crystal, symmetry, case, theory, remark, calculated band gap [eV], experimental value
monoclinic C14H14N8NiO2, P21/c, -, r2SCAN+rVV10, -, 1.9, -
MnP5O15, P21/m, -, HSE06, -, 2.2, -
orthorhombic AlAsSe3, Cmc21, -, HSE06, -, 1.4, -
trigonal Sn6STe5, P-3m1, at 2 GPa, WC, -, 0.0, -
rhombohedral strontium tin sulfide (SrSnS3), R-3, -, HSE06, -, 2.6, -
pyrite-type ruthenium(IV) sulfide, -, -, B3LYP, -, 2.5, band gap 1.3 eV
trigonal titanium cobalt arsenide (TiCo2As2), P-3m1, +1.5% uniaxial strain along [1-100], r2SCAN, -, 0.0, -
rhombohedral Y-Rh-Ir compound YRh2Ir, R-3m, -, r2SCAN, -, 0.0, -
natrotantite (Na2Ta4O11), -, on the r2SCAN structure, G₀W₀@r2SCAN, -, 5.4, "band gap 4.1 eV (powder, UV-vis diffuse reflectance)"
BaS3, P-421m, -, r2SCAN+rVV10, -, 1.8, "BaS3 (P-421m): optical gap 2.6 eV (give or take 0.1, at room temperature, from a Tauc plot of transmittance, on a polycrystalline film)"
gamma-trigermanium tetranitride, -, -, rMS-RPBEl, -, 2.2, -
tetragonal Cs2Cd2AsP, P4mm, -, r2SCAN+rVV10, -, 0.6, -
trigonal TaV2Se2S4, P3m1, -, HSE06, -, 0.0, -
hexagonal titanium tungsten aluminum carbide (TiW2AlC2), P63/mmc, "+3% biaxial strain in the (0001) plane, other dimensions held", PBEsol, -, 0.0, -
orthorhombic cerium plutonium oxide (Ce3PuO7), Cmcm, -, r2SCAN+U, -, 0.0, -
tetragonal lead zinc bromide (PbZnBr4), I41/amd, -, HSE06, -, 4.2, -
C14H21NO2S, P1, -, r2SCAN+rVV10, -, 4.1, -
tetragonal lanthanum cobalt germanide (LaCoGe3), I4mm, "(100) surface, 6.5 Å film", HSE03, -, 0.0, "bulk LaCoGe3 (I4mm): band gap 0 eV (a metal, no gap)"
super-Cmcm indium monoantimonide, -, -, AM05, -, 0.0, "InSb (zincblende, F-43m): band gap 0.18 eV (298 K)"
orthorhombic InBPSb, Pmm2, -, vdW-DF-cx, -, 0.0, -
tetragonal Zr-Fe-Au compound Zr5Fe2Au, I4/mcm, -, r2SCAN, -, 0.0, -
trigonal lanthanum lithium indium oxide (LaLi2InO4), P-3m1, -, HSE06, -, 3.0, -
tetragonal rubidium potassium tin chloride (RbKSnCl4), I4mm, -, HSE06, -, 2.0, -
cubic AgBC4P4, P-43m, -, PBEsol, -, 2.9, -
cubic Nd-Mg-Cu compound NdMgCu4, F-43m, -, r2SCAN, 4f levels left out, 0.0, -
rhombohedral MgSiS3, R-3, -, rVV10, -, 1.5, -
alpha-Si3N4, P31c, +1.5% biaxial strain in the (11-20) plane, HSEsol, -, 6.1, "unstrained Si3N4 (P31c): optical gap 5.6 eV (powder, diffuse reflectance edge)"
hexagonal scandium zinc germanide (ScZnGe), P63/mmc, -, r2SCAN, -, 0.0, -
monoclinic cesium thallium tungsten sulfide (CsTlWS4), P21/m, -, HSE06, -, 2.7, -
tetragonal magnesium metaniobate (MgNb2O6), P42/mnm, -, r2SCAN, -, 2.6, "MgNb2O6 (Pbcn): optical gap 4.2 eV (single crystal, 15 K, optical absorption edge)"
CaNiIrSi2, I-4m2, -, r2SCAN, -, 0.0, -
Ti2FePdBi2, I-42d, -, HSE06, -, 0.0, -